Calculated properties

crystal & space group & functional & result & lab value \\
\hline
scandium digermanide (ScGe2) & Cmcm & AM05 & calculated band gap 0.0 eV & band gap = 0 eV (a metal, no gap) \\
tetradymite-type Sb2Te2Se & - & r2SCAN+rVV10 & electron mass (in the ab plane) 0.12 m_e; electron mass (along c) 0.13 m_e & - \\